A neutral missing gallium atom (VGa) in ordered In0.25Ga0.25Al0.5N (P-42c, #112) (32-atom supercell) was studied in DSH (remark: doubtful), where its theoretical widest gap near the Fermi level equals 0.751 eV.
Within HSE06, the neutral S vacancy (site 2 of 2) in Cd$_{6}$S$_{2}$SeTe$_{3}$ (No. 156) (supercell size: 36 atoms) is found to have a theoretical widest gap near the Fermi level of 0.989 eV and a theoretical gap between filled and empty levels of 0.989 eV.
Within HSE06, Sr2Ta2O7 (Cmcm) is found to have a theoretical widest gap near the Fermi level of 4.503 eV and a theoretical gap between filled and empty levels of 4.503 eV. When Sr2Ta2O7 (Cmcm) is measured, the band gap is 4.5 eV.
Within r²SCAN50, a Se substitutional on S (site 2 of 2) in Ag$_{2}$ZnSnS$_{3}$Te (No. 1) (1/15 substitution) is found to have a theoretical widest gap near the Fermi level of 3.438 eV and a theoretical gap between filled and empty levels of 3.438 eV.
A Na substitutional on Sn in Sn$_{2}$TiO$_{4}$ (No. 135) (1/8 substitution) was studied in LDA, where its theoretical widest gap near the Fermi level equals 0.800 eV and its theoretical gap between filled and empty levels equals 0.000 eV. When Sn2TiO4 (P42/mbc) is measured, the optical gap is 1.5 eV (roughly, the onset of the photovoltage, at an unstated temperature, by surface photovoltage spectroscopy, on a powder).
Within PBEsol, an Ir substitutional on vanadium in CaV$_{2}$O$_{6}$ (No. 12) (1/6 substitution) is found to have a theoretical widest gap near the Fermi level of 1.416 eV and a theoretical gap between filled and empty levels of 0.474 eV.
A Br substitutional on O in akimotoite (MgSiO$_{3}$) (doped with 16.7% bromine) was studied in HSE06, where its theoretical widest gap near the Fermi level equals 1.516 eV, its theoretical gap between filled and empty levels equals 1.516 eV, its net spin moment of the cell equals 1 μB and its largest spin moment on one atom equals 0.124 μB. When undoped MgSiO3 (enstatite, Pbca) is measured, the band gap is 8.8 eV (300 K, normal-incidence specular reflectance).
A vanadium substitutional on Zr in Zr$_{2}$N$_{2}$O (No. 71) ((100) biaxial strain ε$_{∥}$ = +3% (ordered-cell indexing), 10% V) was studied in DD-RSH-CAM (remark: doubtful), where its theoretical widest gap near the Fermi level equals 3.502 eV.
A neutral Cd-on-Zn antisite defect in Zn$_{2}$CdTe$_{3}$ (No. 36) (supercell size: 36 atoms) was studied in GW (G0W0@r²SCAN), where its theoretical widest gap near the Fermi level equals 2.085 eV and its theoretical gap between filled and empty levels equals 2.085 eV.
An As substitutional on Sb (site 4 of 5) in Ga$_{3}$Al$_{3}$PSb$_{5}$ (No. 25) (1/10 substitution) was studied in r²SCAN, where its theoretical widest gap near the Fermi level equals 0.715 eV and its theoretical gap between filled and empty levels equals 0.715 eV.
An In substitutional on Ga (site 1 of 2) in Ga$_{3}$Al$_{4}$N$_{7}$ (No. 166) (doped with 11.1% indium) was studied in PBEsol, where its theoretical widest gap near the Fermi level equals 2.406 eV and its theoretical gap between filled and empty levels equals 2.406 eV.
Within HSE06, CdHg$_{2}$Zn$_{3}$Se$_{6}$ (No. 25) is found to have a theoretical widest gap near the Fermi level of 1.155 eV and a theoretical gap between filled and empty levels of 1.155 eV.
A Ba substitutional on Nb in ilmenite LiNbO$_{3}$ (1/8 substitution) was studied in SOGGA, where its theoretical widest gap near the Fermi level equals 2.329 eV and its theoretical gap between filled and empty levels equals 0.724 eV. Experiment gives undoped LiNbO3 (R3c) a band gap of 4.0 eV (approximate).
Within HSE06, Ge9Si5 (Imm2) is found to have a theoretical widest gap near the Fermi level of 0.963 eV and a theoretical gap between filled and empty levels of 0.963 eV.
A P substitutional on O (site 2 of 4) in CaTiGe$_{2}$O$_{7}$ (No. 5) (1/21 substitution) was studied in r²SCAN+D3(BJ)-ATM, where its theoretical widest gap near the Fermi level equals 1.249 eV and its theoretical gap between filled and empty levels equals 1.249 eV.
Within CAM-B3LYP, a neutral As-on-Ga antisite defect (next to 2 As and 2 Sb) in Ga$_{2}$Al$_{2}$AsSb$_{3}$ (No. 25) (supercell size: 32 atoms) is found to have a theoretical widest gap near the Fermi level of 2.788 eV and a theoretical gap between filled and empty levels of 2.788 eV.